Formula; Space group; Method; Theoretical energy gap [eV]; experiment
AsHgK; P63/mmc, no. 194; WC; 0.0; band gap = 0.14 eV (single crystal, thermal activation fit of resistivity)
CuPt-ordered AlInP2; -; HSE06@PBE; 2.0; Al0.5In0.5P (alloy, F-43m): smallest direct gap = 2.69 eV (film, 5 K)